With r2SCAN+U, we obtain for V2CsP5O16 [Pc, #7] a mean atomic volume of 14.2 Å³ per atom. Calculations on GaPtNb [F-43m, #216] with SCAN yield a mean atomic volume of 17.8 Å³ per atom. Calculations on spinel In2CdSe4 with r2SCAN+rVV10 yield a mean atomic volume of 26.4 Å³ per atom. With DFT (PBEsol), we obtain for YLaRbKTe4 [P2/m, #10] a mean atomic volume of 37.0 Å³ per atom. With r2SCAN+rVV10, we obtain for BiIn2GaS6 [P21/m] a mean atomic volume of 23.3 Å³ per atom. With r2SCAN+U, we obtain for Fe2O3H3Cl [P2_1/c, #14] a mean atomic volume of 11.4 Å³ per atom. Measurements on Fe2O3H3Cl (Pnma) find a volume of 11.50 Å³/atom (293 K, diffraction). With MACE-MPA-0 (machine-learned potential), we obtain for Cu3NCl2I [Pm, #6] a mean atomic volume of 21.7 Å³ per atom. Calculations on SnMgCuAgTe4 [I-4, #82] with MACE-MPA-0 (machine-learned potential) yield a mean atomic volume of 32.6 Å³ per atom. With r2SCAN meta-GGA, we obtain for 4H-ZnS a mean atomic volume of 19.6 Å³ per atom. Experiment gives it a volume of 19.81 Å³/atom (4-layer polytype, diffraction). With HISS, we obtain for AlCuIr2 [Fm-3m, #225] a mean atomic volume of 13.0 Å³ per atom. With BLYP, we obtain for KEuGeS4 [P21] a mean atomic volume of 29.6 Å³ per atom. In the lab, it shows a volume of 25.33 Å³/atom (167 K, diffraction). Calculations on Ga3I2Br [Cmcm, #63] with r2SCAN+rVV10 yield a mean atomic volume of 31.3 Å³ per atom. Calculations on RbGdCuSe3 [Cmcm] with r2SCAN+rVV10 yield a mean atomic volume of 27.4 Å³ per atom. With PET-OMat-S (machine-learned potential), we obtain for Rh2La2MgLiSi4 [C222, #21] a mean atomic volume of 18.5 Å³ per atom. With r2SCAN meta-GGA, we obtain for Ga6Ca [P4/mmm, #123] a mean atomic volume of 19.8 Å³ per atom. Calculations on MgPbSe2 [Pmmn, #59] with r2SCAN+rVV10 yield a mean atomic volume of 28.8 Å³ per atom. Calculations on CF4 [C2/c] with r2SCAN+rVV10 yield a mean atomic volume of 11.9 Å³ per atom. In experiments on it, the volume is 13.32 Å³/atom (diffraction). Calculations on BiLaSe [I4/mmm, #139] with r2SCAN+rVV10 yield a mean atomic volume of 29.4 Å³ per atom. With r2SCAN+rVV10, we obtain for ordered ZrI2.5Cl0.5 [Amm2, #38] a mean atomic volume of 37.1 Å³ per atom. With SCAN, we obtain for AgYSeS [P3m1, #156] (1 + 1 superlattice) a mean atomic volume of 24.5 Å³ per atom. With PET-OMat-S (machine-learned potential), we obtain for Ru2CaGeAs [I4mm, #107] a mean atomic volume of 18.4 Å³ per atom. Calculations on chalcopyrite GaAgTe2 with HSE06 hybrid DFT yield a mean atomic volume of 30.9 Å³ per atom. Measurements on GaAgTe2 (I-42d) find a volume of 29.51 Å³/atom (diffraction). Calculations on GaRh2CaGe [P4/nmm, #129] with r2SCAN meta-GGA yield a mean atomic volume of 17.8 Å³ per atom. Calculations on GaGeSb [R-3m, #166] with r2SCAN+SOC yield a mean atomic volume of 26.9 Å³ per atom. Calculations on CoZrSi [Pnma, #62] with r2SCAN meta-GGA yield a mean atomic volume of 14.8 Å³ per atom. With r2SCAN meta-GGA, we obtain for langasite-type SnGa5La3O14 a mean atomic volume of 13.4 Å³ per atom. Experiment gives it a volume of 13.19 Å³/atom (diffraction). With r2SCAN meta-GGA, we obtain for a random solid solution of ZnxCu1−xWO4 (x = 0.25) [P2/c, #13] (remark: The cell didn't keep the structure that is given, since the atoms of one kind of site moved 0.11 Å together and it was strained by 6%, so its values are those of a distorted form) a mean atomic volume of 11.1 Å³ per atom. With DFT (PBEsol), we obtain for Ca2Si3O8 [C2/m, #12] (-1% biaxial strain in the (001) plane) a mean atomic volume of 10.3 Å³ per atom. Calculations on V2Ba3O7 [I4/mmm, #139] (spins alternating (100) planes) with r2SCAN meta-GGA yield a mean atomic volume of 13.8 Å³ per atom. With HSE12, we obtain for Cu2InMnSe4 [I-42m] a mean atomic volume of 23.8 Å³ per atom. Calculations on ordered TaSi0.5Ge0.5 [Cmmm, #65] with r2SCAN-L yield a mean atomic volume of 16.3 Å³ per atom. With HSEsol, we obtain for PtZrSi2 [Cmcm, #63] a mean atomic volume of 16.0 Å³ per atom.